Computed values

Measurements on SiO2 (P3221) find a volume of 12.55 Å³/atom (diffraction). tetragonal silica (SiO$_2$) (I-42d, No. 122) was studied in r²SCAN, where its volume equals 14.9 Å³ per atom.
monoclinic V$_2$Au (C2/m, No. 12) was studied in MACE-MPA-0 (machine-learned potential), where its volume equals 14.6 Å³ per atom.
Within r²SCAN+U, triclinic RbCoCr$_2$O$_8$ (P-1, No. 2) is found to have a volume of 14.5 Å³ per atom.
As measured, ZnMoO4 (P-1) has a volume of 14.27 Å³/atom (diffraction). ZnMoO4 (P2/c) was studied in PBEsol, where its volume equals 10.8 Å³ per atom.
Within PBEsol, orthorhombic VAu$_5$ (Amm2, No. 38) is found to have a volume of 16.5 Å³ per atom.
Within r²SCAN+rVV10, monoclinic Cs$_2$BaCeSe$_4$ (P2/m, No. 10) is found to have a volume of 36.7 Å³ per atom.
Within r²SCAN, PrZnSn (Pnma) is found to have a volume of 24.6 Å³ per atom.
CuAl2Br8 (C2/m) was studied in r²SCAN+U+rVV10, where its volume equals 30.3 Å³ per atom.
Within MS-PBEl, trigonal Mg$_3$Cu$_3$S$_4$Te$_2$ (P3m1, No. 156) is found to have a volume of 22.9 Å³ per atom.
CdGaSbSe (R3m) (-1% biaxial strain in the (0001) plane) was studied in PBEsol, where its volume equals 27.9 Å³ per atom.
ErBe13 (Fm-3c) was studied in r²SCAN, where its volume equals 9.3 Å³ per atom.
Within r²SCAN, tetragonal CrPd$_6$Te$_2$ (I-4m2, No. 119) is found to have a volume of 19.1 Å³ per atom.
Within r²SCAN, Fe2Co2B (C2/m) is found to have a volume of 10.0 Å³ per atom.
In experiments on PbHfO3 (Pbam), the volume is 14.12 Å³/atom (diffraction). Within r²SCAN, rhombohedral lead hafnate (PbHfO$_3$) (R3c, No. 161) is found to have a volume of 14.2 Å³ per atom.
rhombohedral Ba$_2$LaTaSe$_6$ (R-3, No. 148) was studied in r²SCAN, where its volume equals 30.9 Å³ per atom.
tetragonal SiGeS$_4$ (I-4, No. 82) (ε$_{biax}$ = -2% in the (100) plane) was studied in SevenNet-l3i5 (machine-learned potential), where its volume equals 23.6 Å³ per atom.